Calculated properties

| Compound | Functional | Volume by AFQMC [Å³ per atom] | Correction by AFQMC to the volume [%] | Bulk modulus by AFQMC [GPa] | expt. |
|---|---|---|---|---|---|
| chalcopyrite CuAlS2 | AFQMC on the volume (with the RPA's size correction) | 18.49 | 0.7 | 84 | volume = 18.38 Å³/atom (diffraction), bulk modulus = 99 GPa (300 K, X-ray diffraction under pressure) |